Ni2SSe2 (R-3m); LDA+SOC; calculated electronic band gap 0.00 eV
α-Ga2O3 (R-3c); HSE06; atomic volume 9.6 Å3/atom [measured: Ga2O3 (C2/m): volume = 10.44 Å³/atom (273 K, diffraction)]